{"compound": "Sr2CuFeO3S", "space_group": "P4/nmm", "method": "r²SCAN", "bulk elastic modulus [GPa]": 101}
{"compound": "YPt4Ag", "space_group": "F-43m", "method": "r²SCAN", "bulk elastic modulus [GPa]": 185}
{"compound": "rock-salt SrSe", "space_group": "Fm-3m", "experimental value": "bulk modulus 45 GPa (powder, high-pressure X-ray diffraction)", "method": "revTPSS", "bulk elastic modulus [GPa]": 43}
{"compound": "Er3Ni2Sb3O14", "space_group": "C2", "method": "r²SCAN+U", "bulk elastic modulus [GPa]": 181}
{"compound": "Th3SnO8", "space_group": "P2/c", "method": "r²SCAN", "bulk elastic modulus [GPa]": 184}
{"compound": "Ca3LaRhO6", "space_group": "R-3c", "method": "r²SCAN", "bulk elastic modulus [GPa]": 120}
{"compound": "Ba8Pd3P", "space_group": "R-3m", "method": "r²SCAN+rVV10", "bulk elastic modulus [GPa]": 14}
{"compound": "Ti8PdAg3", "space_group": "P4/mmm", "method": "r²SCAN", "bulk elastic modulus [GPa]": 127}
{"compound": "Sc4Cu3Zn", "space_group": "Pmmm", "method": "r²SCAN", "bulk elastic modulus [GPa]": 92}
{"compound": "ZrCuGe", "space_group": "Pnma", "method": "r²SCAN", "bulk elastic modulus [GPa]": 146}
{"compound": "MgHg2Se3", "space_group": "Cm", "method": "GGA-PBEsol", "bulk elastic modulus [GPa]": 49}
{"compound": "MgZn4", "space_group": "Cmcm", "method": "r²SCAN", "bulk elastic modulus [GPa]": 71}
{"compound": "C4H7N5O", "space_group": "P-1", "method": "r²SCAN+rVV10", "bulk elastic modulus [GPa]": 20}
{"compound": "Ni3Rh4", "space_group": "Cm", "method": "r²SCAN", "bulk elastic modulus [GPa]": 231}
{"compound": "Ti6CdSn", "space_group": "Pmm2", "method": "PET-OMAD-S (machine-learned potential)", "bulk elastic modulus [GPa]": 111}
{"compound": "Er2Ni3Si5", "space_group": "Ibam", "method": "r²SCAN", "bulk elastic modulus [GPa]": 148}
{"compound": "Ta3MoGa2C2", "space_group": "P3m1", "method": "r²SCAN", "bulk elastic modulus [GPa]": 208}
{"compound": "Hf2ZnSb3", "space_group": "P-4m2", "method": "r²SCAN", "bulk elastic modulus [GPa]": 98}
{"compound": "Cd7S3Te4", "space_group": "Imm2", "method": "MACE-MPA-0 (machine-learned potential)", "bulk elastic modulus [GPa]": 39}
{"compound": "Sr6V9O2S22", "space_group": "P-1", "method": "r²SCAN", "bulk elastic modulus [GPa]": 51}
{"compound": "CaAlSiN3", "space_group": "P2_1", "method": "r²SCAN", "bulk elastic modulus [GPa]": 182}
{"compound": "MgCdCa2O4", "space_group": "R3m", "method": "SevenNet-l3i5 (machine-learned potential)", "bulk elastic modulus [GPa]": 82}
{"compound": "γ-MoC", "method": "LDA", "bulk elastic modulus [GPa]": 389}
{"compound": "Ca3MgIn4", "space_group": "P4/mmm", "method": "r²SCAN", "bulk elastic modulus [GPa]": 40}